First-principles data

HfNiRh2 (P4/mmm)
functional: DFT (r2SCAN)
remark: metallic, and in good metals electrons carry most of the heat
bulk over shear modulus: 2.08
longitudinal sound speed: 5.24 km/s
transverse sound speed: 2.83 km/s
mean sound speed: 3.16 km/s
Debye temperature: 387 K
minimum lattice thermal conductivity: 1.0 W/(m K)

Ba<sub>2</sub>RuN<sub>2</sub> (I4/mmm)
functional: DFT (r2SCAN)
bulk over shear modulus: 2.37
longitudinal sound speed: 4.02 km/s
transverse sound speed: 2.09 km/s
mean sound speed: 2.34 km/s
Debye temperature: 246 K
minimum lattice thermal conductivity: 0.57 W/(m K)

Ag<sub>2</sub>CuFeO<sub>4</sub> (P2/m)
functional: r2SCAN+U
bulk over shear modulus: 3.68
longitudinal sound speed: 5.44 km/s
transverse sound speed: 2.43 km/s
mean sound speed: 2.74 km/s
Debye temperature: 355 K
minimum lattice thermal conductivity: 1.1 W/(m K)

BiMnSe2 (R-3m)
functional: r2SCAN+rVV10
remark: metallic, and in good metals electrons carry most of the heat
bulk over shear modulus: 4.02
longitudinal sound speed: 3.38 km/s
transverse sound speed: 1.46 km/s
mean sound speed: 1.65 km/s
Debye temperature: 169 K
minimum lattice thermal conductivity: 0.41 W/(m K)

YCoB<sub>5</sub>O<sub>10</sub> (P2<sub>1</sub>/c)
functional: r2SCAN+U
bulk over shear modulus: 2.42
longitudinal sound speed: 7.99 km/s
transverse sound speed: 4.12 km/s
mean sound speed: 4.61 km/s
Debye temperature: 662 K
minimum lattice thermal conductivity: 2.1 W/(m K)

Hf<sub>4</sub>RhPd<sub>3</sub> (Pm)
functional: DFT (r2SCAN)
remark: metallic, and in good metals electrons carry most of the heat
bulk over shear modulus: 4.38
longitudinal sound speed: 3.99 km/s
transverse sound speed: 1.67 km/s
mean sound speed: 1.89 km/s
Debye temperature: 213 K
minimum lattice thermal conductivity: 0.59 W/(m K)

Sr<sub>2</sub>NiRh<sub>3</sub> (R-3m)
functional: DFT (r2SCAN)
remark: metallic, and in good metals electrons carry most of the heat
bulk over shear modulus: 2.78
longitudinal sound speed: 4.37 km/s
transverse sound speed: 2.16 km/s
mean sound speed: 2.42 km/s
Debye temperature: 273 K
minimum lattice thermal conductivity: 0.69 W/(m K)

La<sub>2</sub>Ni<sub>7</sub> (R-3m)
functional: DFT (r2SCAN)
remark: metallic, and in good metals electrons carry most of the heat
bulk over shear modulus: 2.75
longitudinal sound speed: 4.73 km/s
transverse sound speed: 2.34 km/s
mean sound speed: 2.63 km/s
Debye temperature: 320 K
minimum lattice thermal conductivity: 0.87 W/(m K)
experiment: La2Ni7 (hexagonal Ce2Ni7 type, P63/mmc): Debye temperature 280 K (single crystal, calorimetric, relaxation calorimetry)

ordered Sn<sub>0.5</sub>Ge<sub>0.5</sub>Te (Pm)
functional: r2SCAN+rVV10
bulk over shear modulus: 1.54
longitudinal sound speed: 3.27 km/s
transverse sound speed: 1.93 km/s
mean sound speed: 2.14 km/s
Debye temperature: 205 K
minimum lattice thermal conductivity: 0.41 W/(m K)

Sc<sub>6</sub>Pd<sub>5</sub>Bi (Immm)
functional: DFT (r2SCAN)
remark: metallic, and in good metals electrons carry most of the heat
bulk over shear modulus: 3.25
longitudinal sound speed: 4.47 km/s
transverse sound speed: 2.09 km/s
mean sound speed: 2.35 km/s
Debye temperature: 262 K
minimum lattice thermal conductivity: 0.68 W/(m K)

ScZrRuZn (P4mm)
functional: DFT (r2SCAN)
remark: metallic, and in good metals electrons carry most of the heat
bulk over shear modulus: 2.01
longitudinal sound speed: 5.32 km/s
transverse sound speed: 2.91 km/s
mean sound speed: 3.24 km/s
Debye temperature: 370 K
minimum lattice thermal conductivity: 0.91 W/(m K)

YPd<sub>7</sub>Ge<sub>2</sub> (I4/mmm)
functional: DFT (r2SCAN)
remark: metallic, and in good metals electrons carry most of the heat
bulk over shear modulus: 3.14
longitudinal sound speed: 4.65 km/s
transverse sound speed: 2.20 km/s
mean sound speed: 2.47 km/s
Debye temperature: 288 K
minimum lattice thermal conductivity: 0.77 W/(m K)

Co<sub>2</sub>In<sub>2</sub>O<sub>7</sub> (I4<sub>1</sub>/amd)
functional: r2SCAN+U
bulk over shear modulus: 2.21
longitudinal sound speed: 7.21 km/s
transverse sound speed: 3.83 km/s
mean sound speed: 4.28 km/s
Debye temperature: 589 K
minimum lattice thermal conductivity: 1.8 W/(m K)

KZnSb (P6<sub>3</sub>/mmc)
functional: r2SCAN+rVV10
bulk over shear modulus: 1.36
longitudinal sound speed: 3.82 km/s
transverse sound speed: 2.33 km/s
mean sound speed: 2.57 km/s
Debye temperature: 245 K
minimum lattice thermal conductivity: 0.48 W/(m K)

Y<sub>4</sub>CuSeS<sub>2</sub> (P2/m)
functional: DFT (r2SCAN)
remark: metallic, and in good metals electrons carry most of the heat
bulk over shear modulus: 1.97
longitudinal sound speed: 5.12 km/s
transverse sound speed: 2.82 km/s
mean sound speed: 3.14 km/s
Debye temperature: 331 K
minimum lattice thermal conductivity: 0.75 W/(m K)

Ca<sub>6</sub>Ni<sub>5</sub>O<sub>15</sub> (P2<sub>1</sub>)
functional: r2SCAN+U
bulk over shear modulus: 1.96
longitudinal sound speed: 6.69 km/s
transverse sound speed: 3.69 km/s
mean sound speed: 4.11 km/s
Debye temperature: 544 K
minimum lattice thermal conductivity: 1.5 W/(m K)

Y<sub>2</sub>FeB<sub>10</sub> (Pbam)
functional: DFT (r2SCAN)
remark: metallic, and in good metals electrons carry most of the heat
bulk over shear modulus: 1.50
longitudinal sound speed: 8.93 km/s
transverse sound speed: 5.31 km/s
mean sound speed: 5.88 km/s
Debye temperature: 817 K
minimum lattice thermal conductivity: 2.4 W/(m K)

Th<sub>3</sub>N<sub>4</sub> (trithorium tetranitride) (R-3m)
functional: DFT (r2SCAN)
bulk over shear modulus: 3.01
longitudinal sound speed: 4.62 km/s
transverse sound speed: 2.22 km/s
mean sound speed: 2.49 km/s
Debye temperature: 289 K
minimum lattice thermal conductivity: 0.76 W/(m K)

BiIn<sub>3</sub>S<sub>6</sub> (P2<sub>1</sub>/m)
functional: r2SCAN+rVV10
bulk over shear modulus: 1.83
longitudinal sound speed: 3.57 km/s
transverse sound speed: 2.01 km/s
mean sound speed: 2.23 km/s
Debye temperature: 234 K
minimum lattice thermal conductivity: 0.52 W/(m K)

Ca<sub>2</sub>Rh<sub>2</sub>In<sub>3</sub>Sn (Cm)
functional: DFT (r2SCAN)
remark: metallic, and in good metals electrons carry most of the heat
bulk over shear modulus: 2.28
longitudinal sound speed: 4.05 km/s
transverse sound speed: 2.13 km/s
mean sound speed: 2.38 km/s
Debye temperature: 252 K
minimum lattice thermal conductivity: 0.59 W/(m K)

Ba<sub>2</sub>PI (R-3m)
functional: r2SCAN+rVV10
bulk over shear modulus: 1.80
longitudinal sound speed: 3.38 km/s
transverse sound speed: 1.91 km/s
mean sound speed: 2.13 km/s
Debye temperature: 185 K
minimum lattice thermal conductivity: 0.34 W/(m K)

ordered Sr<sub>0.5</sub>Ca<sub>0.5</sub>SnP (P4mm)
functional: r2SCAN+rVV10
remark: metallic, and in good metals electrons carry most of the heat
bulk over shear modulus: 1.72
longitudinal sound speed: 4.50 km/s
transverse sound speed: 2.57 km/s
mean sound speed: 2.86 km/s
Debye temperature: 284 K
minimum lattice thermal conductivity: 0.60 W/(m K)

TlPO<sub>3</sub> (thallium(I) metaphosphate) (P2<sub>1</sub>/c)
functional: DFT (r2SCAN)
bulk over shear modulus: 3.29
longitudinal sound speed: 2.68 km/s
transverse sound speed: 1.25 km/s
mean sound speed: 1.40 km/s
Debye temperature: 165 K
minimum lattice thermal conductivity: 0.45 W/(m K)

La6Sb3Se2S (C2/m)
functional: r2SCAN+rVV10
remark: metallic, and in good metals electrons carry most of the heat
bulk over shear modulus: 1.80
longitudinal sound speed: 4.31 km/s
transverse sound speed: 2.44 km/s
mean sound speed: 2.71 km/s
Debye temperature: 257 K
minimum lattice thermal conductivity: 0.52 W/(m K)